Simulation summary

Within PBE+U, TiVO3 [R3c] is found to have a maximum atom-resolved spin moment of 2.450 Bohr magnetons.
Within LAK, cubic perovskite BaVO3 (-1.5% [111] uniaxial strain) (remark: doubtful) is found to have a maximum atom-resolved spin moment of 1.061 Bohr magnetons.
MgCd2CuO4 [R3m] was studied in hybrid DFT (HSE06), where its maximum atom-resolved spin moment equals 0.746 Bohr magnetons.
BaCuP2O7 [P-1] was studied in DFT (PBEsol), where its maximum atom-resolved spin moment equals 0.654 Bohr magnetons.
SmBiO2Br2 [P4mm] (SL with (m, n) = (1, 1)) was studied in rev-vdW-DF2+SOC, where its maximum atom-resolved spin moment equals 4.992 Bohr magnetons and its maximum absolute local orbital moment equals 2.196 Bohr magnetons.
Within hybrid DFT (HSE06), RbErS2 [R-3m] (uniaxial [1-100] strain of +2%, laterally clamped) is found to have a maximum atom-resolved spin moment of 2.962 Bohr magnetons.
Within DD-RSH-CAM, MgNiO2 [Pmmm] (-1.5% uniaxial strain along [001]) is found to have a maximum atom-resolved spin moment of 1.810 Bohr magnetons.
MoN2F4 [P-1] (+0.8% [100] uniaxial strain) was studied in DFT (LDA), where its maximum atom-resolved spin moment equals 0.966 Bohr magnetons.
Within r²SCAN+rVV10, Mn6Te5S [R3] (uniaxial [11-20] strain of +1.6%, laterally clamped) is found to have a maximum atom-resolved spin moment of 4.449 Bohr magnetons.
Na3CrH6 [C2/m] (-1% biaxial strain in the (001) plane) was studied in DFT (PBEsol), where its maximum atom-resolved spin moment equals 2.639 Bohr magnetons, its median ħω of optical transitions equals 6.021 eV, its E_strain equals 0.667 meV atom⁻¹ and its ⟨σ_∥⟩ (tension positive) equals -0.661 GPa.
Within hybrid DFT (HSE06), Li2MnCl4 [I-42m] is found to have a maximum atom-resolved spin moment of 4.292 Bohr magnetons.
Within DFT (PBEsol), Ba4FeBi3O12 [Im-3m] is found to have a maximum atom-resolved spin moment of 3.008 Bohr magnetons.
rhombohedral chromium trichloride was studied in r²SCAN+rVV10, where its maximum atom-resolved spin moment equals 2.955 Bohr magnetons. Experiment gives CrCl3 (R-3) an ordered moment of 2.86 μB (for Cr, at 5.5 K, by neutron diffraction, on a single crystal).
AcCuTeO6 [P312] was studied in DFT (r2SCAN), where its maximum atom-resolved spin moment equals 0.963 Bohr magnetons.
Within hybrid DFT (HSE06), Tl4MnSnF12 [R-3m] (P = 6 GPa) is found to have a maximum atom-resolved spin moment of 2.847 Bohr magnetons.
Within PBE0-1/3, Fr3MnO4 [Imm2] is found to have a maximum atom-resolved spin moment of 1.718 Bohr magnetons.
Within HSE12, VSnPtSe6 [Cm] (↑↓↑↓ spin stacking of (110) planes) is found to have a maximum atom-resolved spin moment of 1.881 Bohr magnetons.
Within DFT (r2SCAN), WNi7 [Fm-3m] (+2.4% [111] uniaxial strain) (remark: doubtful) is found to have a maximum atom-resolved spin moment of 0.893 Bohr magnetons.
Ti2Si2CrC5 [P3m1] was studied in hybrid DFT (HSE06), where its maximum atom-resolved spin moment equals 2.379 Bohr magnetons.
MnNiCl6 [P-31m] was studied in r²SCAN+rVV10, where its maximum atom-resolved spin moment equals 2.943 Bohr magnetons.
Na2NiFeF7 weberite was studied in DFT (r2SCAN) (remark: not the ground state), where its maximum atom-resolved spin moment equals 4.276 Bohr magnetons. In the lab, it shows an ordered moment of 5 μB (weberite, for Fe).
Within DFT (r2SCAN), sulfur on the iodine site (S_I) in a sheet of cadmium(II) iodide (CdI2) (substitution level 1/24) (remark: doubtful) is found to have a maximum atom-resolved spin moment of 0.620 Bohr magnetons.
Ba2RuBiO6 [Fm-3m] was studied in DFT (PBEsol) (remark: not the ground state), where its maximum atom-resolved spin moment equals 1.958 Bohr magnetons.
Within PBEsol+U+D3(BJ), Li3CuF6 [R3] is found to have a maximum atom-resolved spin moment of 1.110 Bohr magnetons.
Within rVV10, LiLa2FeO6 [R-3] (remark: not the ground state) is found to have a maximum atom-resolved spin moment of 2.269 Bohr magnetons.
the (11-20) MgCrF6 surface [P312] (film thickness 9.6 Å) was studied in DFT (r2SCAN), where its maximum atom-resolved spin moment equals 1.875 Bohr magnetons.
EuFCl [P4/nmm] was studied in PBEsol+SOC, where its maximum atom-resolved spin moment equals 6.640 Bohr magnetons and its maximum absolute local orbital moment equals 0.053 Bohr magnetons.
Within DFT (r2SCAN), monoclinic sodium hexafluoroferrate(III) is found to have a maximum atom-resolved spin moment of 4.169 Bohr magnetons.
GdVO4 [P2/c] (on the lattice of GdTaO4) was studied in DFT (PBEsol), where its maximum atom-resolved spin moment equals 6.881 Bohr magnetons.
CdVF6 [Fm-3m] (ferromagnetic order) was studied in MGGAC, where its maximum atom-resolved spin moment equals 1.014 Bohr magnetons.
Within PBE0, Cr2OSBr2 [Pmmn] (at 1 GPa) is found to have a maximum atom-resolved spin moment of 2.783 Bohr magnetons.
A (001)-cut slab of Ir2O2F3 (film thickness ~11 Å, plane indexed on the ordered lattice, Cl replacing the outermost F atoms) was studied in HSE03, where its maximum atom-resolved spin moment equals 0.903 Bohr magnetons.